DFT results

With DFT-r2SCAN, we obtain for the Sc-Ta-Ru compound ScTa3Ru4 (Pmmm) a plasma frequency of 4.31 eV, a rms Fermi velocity of 3.75 ×10⁵ m/s, a resistivity times mean free path of 11.6 ×10⁻¹⁶ Ω m², a lowest plasma frequency of 3.44 eV, a highest plasma frequency of 4.84 eV and a resistivity times mean free path along best axis of 9.56 ×10⁻¹⁶ Ω m².

With DFT-r2SCAN, we obtain for Na2LiMnH6 (Fm-3m) a mean Bader charge (Na) of 0.86 e, a mean Bader charge (Li) of 0.88 e, a mean Bader charge (Mn) of 0.94 e and a mean Bader charge (H) of -0.59 e.

With DFT-r2SCAN, we obtain for the Sc-Ni-Pd compound Sc2NiPd (P4/mmm) a formation energy of -0.69 eV per atom.

With DFT-r2SCAN, we obtain for calcium plutonium vanadium oxide (CaPuV2O8) (I-4m2) an energy above hull of 0.0 meV/atom, a cohesive energy of 6.16 eV/atom, a density of 5.24 g/cm³ and a formation energy with spin-orbit coupling of -3.052 eV/atom.

Calculations on NiSO4·H2O (C2/c) with DFT-r2SCAN yield an isotropic shear modulus of 34.1 GPa, an isotropic Young's modulus of 87.8 GPa, an isotropic Poisson's ratio of 0.289, an elastic constant C11 of 166 GPa, an elastic constant C12 of 71.5 GPa and an elastic constant C13 of 41.4 GPa.

Calculations on the Mn-Au-Bi compound MnAu5Bi (P4/mmm) with DFT-r2SCAN yield an electrons per atom (filled shells, Bi 6p) of 3.3 and a band centre from the Fermi level (filled shells, Bi 6p) of -3.22 eV.

With HISS, we obtain for a (001)-oriented film of nickel platinum fluoride (Ni2PtF8) (about 8 Å thick, orientation given in the ordered crystal's axes, with chlorine in place of the outermost fluorine) a theoretical band gap of 4.00 eV.

Calculations on BaLa2ScO5 (Immm) with DFT-r2SCAN yield a shear modulus of 59.3 GPa, a Young's modulus of 153 GPa, a Poisson ratio of 0.29, a density of 6.16 g/cm³, a hydrostatic bulk modulus of 120 GPa and a universal anisotropy index of 0.29.

Calculations on TiVMn2 (P4/mmm) with r2SCAN with spin–orbit coupling yield a magnetic anisotropy constant of 0.075 MJ/m³, a magnetic anisotropy energy of 0.0083 meV per magnetic atom, a magnetic anisotropy field of 0.88 T, a magnetic hardness parameter of 1.43, a bound on the energy product of 9 kJ/m³ and a spin magnetisation of 0.21 T.

With WC, we obtain for MoGa (I41/amd) a density of states within about 0.2 eV of the Fermi level of 0.633 states/eV per atom.

Calculations on LaCuO3 (R-3c) (-2% uniaxial strain along [0001]) with DFT-r2SCAN yield a reflectance at 589 nm of 42.24 %, a refractive index at 589 nm of 1.269, an extinction coefficient at 589 nm of 1.908, a refractive index at 193 nm of 2.078 and an extinction coefficient at 193 nm of 1.024.

Calculations on the V-Fe compound VFe (Pm-3m) with DFT-r2SCAN yield a density of 7.01 g/cm³, an energy above competing phases of 55 meV/atom, a cohesive energy of 4.72 eV/atom and a states at Fermi level of 0.81 per eV per atom.

With r2SCAN with spin–orbit coupling, we obtain for hole carriers in PtOF2 (Pca21) (remark: The undoped crystal's own electrons and holes change the coefficient by 10 μV/K or more up to 10¹⁸ per cm³ at 600 K and up to 10²⁰ at 900 K, and the second set's often at heavier doping and lower temperature too. Those values, of which some even have their sign reversed, hang on the gap, and on giving electrons and holes the same relaxation time. r2SCAN usually makes a gap too narrow. HSE06 gives these bands a gap of 2.24 eV; The holes are so heavy that they may hop rather than move in bands, which the calculation assumes) a Seebeck coefficient at 600 K (doping 1e+18 per cm³) of 641 μV/K, a Seebeck coefficient at 600 K (doping 1e+19 per cm³) of 576 μV/K, a Seebeck coefficient at 600 K (doping 1e+20 per cm³) of 380 μV/K and a Seebeck coefficient at 600 K (doping 1e+21 per cm³) of 184 μV/K.

Calculations on manganese fluoride (MnF3) (Pm-3m) (spin-restricted) with DFT-PBEsol yield a density of states within about 0.4 eV of the Fermi level of 1.357 states/eV per atom and an energy relative to the ferromagnetic start of 1788 meV per Mn atom.

Calculations on the (312) face of cadmium zinc selenide (CdZn4Se5) (I-4) with DFT-r2SCAN yield a surface energy of 0.41 J/m².

With DFT-HSE06, we obtain for substitutional nitrogen on the oxygen site (N(O)) in bismuth tungsten oxide (Bi2W2O9) (Pbcn) (8d site (0.09, 0.47, 0.99)) a transition level above valence band (+3/+2) of 0.78 eV and a transition level below conduction band (+3/+2) of 2.79 eV.

Calculations on Lu2O3(110) covered by Pt2Te3(0001) with r2SCAN+rVV10 (remark: this method failed a lab check: work of separation) yield a work of separation of 0.509 J/m².

With DFT-PBEsol, we obtain for AlB3P4 (R3m) (remark: without LO-TO splitting) a highest zone-center phonon frequency of 769 cm⁻¹.

With DFT-r2SCAN, we obtain for the Zr-Ni-Pt-Sn compound Zr2NiPtSn2 (Pm) an energy above hull of 16 meV/atom, a cohesive energy of 5.64 eV/atom, a density of 9.14 g/cm³ and a formation energy with spin-orbit coupling of -0.936 eV/atom.

Calculations on rutile SnO2 (sheared by +2.25% between the [110] and [001] axes) with PET-OMat-S (machine-learned potential) yield an energy relative to the unstrained cell of 1.736 meV/atom and a shear stress of 1.938 GPa.

With DFT-r2SCAN, we obtain for luzonite-type InGa3N4 (temp. 300 K) a lattice thermal conductivity of 94 W/(m K), an isotopically pure lattice thermal conductivity of 110 W/(m K), a lattice thermal conductivity in 100 nm grains of 31 W/(m K), a lattice thermal diffusivity of 38 mm²/s, an isochoric heat capacity of 2.44 MJ/(m³ K) and a heat capacity weighted anharmonic linewidth percent of frequency of 0.23. Measurements on In0.25Ga0.75N (alloy, P63mc) find a thermal conductivity of 2.8 W/(m K) (film, 608 nm, 295 K, time-domain thermoreflectance).

Calculations on BiPdSbO6 (P312) with DFT-r2SCAN yield a vibrational free energy (50 K) of 67 meV/atom, a vibrational free energy (100 K) of 65 meV/atom, a vibrational free energy (200 K) of 55 meV/atom, a vibrational free energy (298 K) of 38 meV/atom, a vibrational free energy (600 K) of -51 meV/atom and a vibrational free energy (1000 K) of -223 meV/atom.

With PET-OMAD-S (machine-learned potential), we obtain for gallium antimonide (GaSb) ((001) plane strained biaxially by -2.4%, remaining dimensions unchanged) a lowest optical phonon at the zone centre (negative if imaginary) of 227.8 cm⁻¹.

With r2SCAN+rVV10 shifted to the HSE06 gap, we obtain for Cs2PtO2 (I4/mmm) a refractive index at 589 nm (across c) of 1.86 and a refractive index at 589 nm (along c) of 2.29.

Calculations on BaSiN2 (Cmce) with diffusion Monte Carlo on cohesion (with LDA's fixed nodes) yield a cohesive energy by diffusion Monte Carlo of 5.52 eV per atom.

Calculations on L12 Pt3Ag (Pm-3m) (+0.8% uniaxial strain along [001]) with DFT-r2SCAN (remark: without LO-TO splitting) yield a highest zone-center phonon frequency of 198 cm⁻¹.

With r2SCAN with spin–orbit coupling, we obtain for the Co-Ni compound Co5Ni (P-62m) a spin magnetisation of 1.74 T.

With DFT-r2SCAN, we obtain for aluminum chromium sulfide (AlCr5S8) (F-43m) an electron density of states mass of 0.37 m_e, an effective density of conduction states at 300 K of 5.7e+18 per cm³, a distance to the next conduction band of its spin of 0.31 eV, a distance to the conduction bottom of the other spin of 0.14 eV, a hole mass of 6.4 m_e and a hole density of states mass of 16 m_e.

With DFT-r2SCAN, we obtain for CuCr4GeS8 (F-43m) an elastic constant (C11) of 130 GPa, an elastic constant (C12) of 62.3 GPa and an elastic constant (C44) of 37.6 GPa.

Calculations on Zn5Se2Te3 (R3m) with DFT-PBEsol (remark: without LO-TO splitting) yield a highest zone-center phonon frequency of 224 cm⁻¹.

Calculations on Ba4LaAsS4 (I4/m) with DFT-HSE06 yield a theoretical least direct gap of 1.51 eV and a theoretical band gap with spin-orbit coupling of 1.49 eV.

With r2SCAN+rVV10, we obtain for titanium sulfide (TiS3) (P21/m) a mean electron effective mass of 0.90 electron masses.